elpasolite Rb<sub>2</sub>NaVF<sub>6</sub> | r2SCAN+U | theoretical minimum vertical gap between the valence and conduction bands: 1.87 eV
Hg<sub>2</sub>STe (P3m1, trigonal) | GGA-PBE | mean atomic volume: 32 Å3/atom
Li<sub>4</sub>MnZr<sub>2</sub>Cl<sub>12</sub> (Cmmm, orthorhombic) | PBEsol, quasi-harmonic to first order | orientationally averaged linear TEC α at T = 300 K (GGA-PBEsol): 38.7 ×10⁻⁶ K⁻¹ | average Grüneisen parameter at 300 K (PBEsol): 1.23 | isochoric thermal pressure coefficient at 300 K calculated with the PBEsol functional: 2.19 MPa/K
Re2RuB2 (P63/mmc) | r²SCAN | elastic shear modulus: 223 GPa | modulus of elasticity: 552 GPa
Ba2AuGa (R3m) | r²SCAN | magnetic moment per atom: 0.0 μB per atom
Ca<sub>3</sub>BN<sub>4</sub> (P4/mmm, tetragonal) | r²SCAN | lowest optical phonon frequency at Γ: 67 1/cm | highest zone-centre vibrational wavenumber excluding the longitudinal-optical (LO) shift: 1750 1/cm
Ni<sub>2</sub>Si (dinickel silicide) (P-62m, hexagonal), C interstitial (C<sub>i</sub>) | r²SCAN | E<sub>bind</sub> (single C interstitial): -2.86 eV | effective volume of one added carbon atom: 7.9 Å3 | M<sub>tot</sub>(host cell + one C atom) − M<sub>tot</sub>(host cell): 0.00 Bohr magnetons
CaSbO<sub>2</sub>I (Cmcm, orthorhombic) | DD-r2SCANH with spin-orbit coupling | theoretical energy gap: 4.2 eV
ScInGaN<sub>3</sub> (P3m1, trigonal) | PET-OMat-S+D3(BJ) (machine-learned potential) | min. optical phonon freq. at Γ (imag. as negative): 108.4 1/cm
YScO<sub>3</sub> (yttrium orthoscandate) (R3c, rhombohedral) | r²SCAN | total (electronic + ionic) dielectric constant: 18; vs measured: YScO3 (amorphous): static permittivity 17 (film)
LiClF2 (C2/c) | r2SCAN+rVV10 | highest value of the Brillouin figure n⁷p²/(ρv): 809 10⁻⁹ m² s/kg | pressure coefficient of the mean refractive index: 33.07 10⁻³ per GPa | maximum stress-optic coefficient: 47.7 per TPa | highest AO figure of merit for longitudinal acoustic waves: 43.17 10⁻¹⁵ s³/kg
α-LiAlO2 (R-3m) | GGA-PBEsol | Hill-averaged shear modulus G<sub>H</sub>: 107.9 GPa | Young's modulus (Voigt–Reuss–Hill average): 260.5 GPa | elastic stiffness constant C<sub>11</sub>: 413.2 GPa | elastic stiffness constant C<sub>12</sub>: 88.68 GPa | elastic stiffness constant C<sub>13</sub>: 31.10 GPa
Cs<sub>2</sub>CaCl<sub>4</sub> (I4/mmm, tetragonal) | r2SCAN+rVV10 | formation energy from the elements: -2.6 eV atom⁻¹
MnCoAlSi (F-43m, cubic) | MACE-MPA-0 (machine-learned potential) | min. optical phonon freq. at Γ (imag. as negative): 214.7 1/cm
Cr<sub>2</sub>S<sub>3</sub> (chromic sulfide) (Pnma, orthorhombic) | r2SCAN+rVV10 | maximum local magnetic moment: 2.74 Bohr magnetons | saturation magnetisation μ_0M_s: 0.00 T | energy gain of the FM state over the most stable alternative spin configuration: -11.6 meV per magnetic atom; vs measured: Cr2S3 (β, R-3): ordered moment 1.36 μB (for Cr, 4.2 K, Cr II site)
B<sub>2</sub>NAs (P-4m2, tetragonal), -1% biaxial strain in the (001) plane | PET-OMat-S (machine-learned potential) | mean atomic volume: 10 Å3/atom
AgAlTe2 (I-42d) | GGA-PBE | min. optical phonon freq. at Γ (imag. as negative): 32.54 1/cm
SnICl (Imma, orthorhombic) | r2SCAN+rVV10 | magnetic moment per atom: 0.0 μB per atom
VNiP (P4/nmm, tetragonal), (001) slab | RPBE | ΔE_H (RPBE): -0.22 eV
Th<sub>5</sub>C<sub>3</sub>H<sub>4</sub> (Immm, orthorhombic) | r²SCAN | formation energy from the elements: -0.5 eV atom⁻¹
MnV<sub>5</sub>O<sub>6</sub> (Pmm2, orthorhombic) | r2SCAN+U | theoretical energy gap: 1.9 eV
NaMnSi<sub>2</sub>O<sub>6</sub> (C2/c, monoclinic) | r2SCAN+rVV10 | mean atomic volume: 11 Å3/atom; vs measured: volume 10.60 Å³/atom (diffraction)
Ge: germanium with 4 O and 1 Sn added, and 1 Ge removed, structure 93d648 | r²SCAN | E<sub>rel</sub> (start = 0): -1.70 eV
WP2 (C2/m) | HSE | theoretical energy gap: 0.0 eV; vs measured: WP2 (Cmc21): band gap 0 eV (a metal, no gap)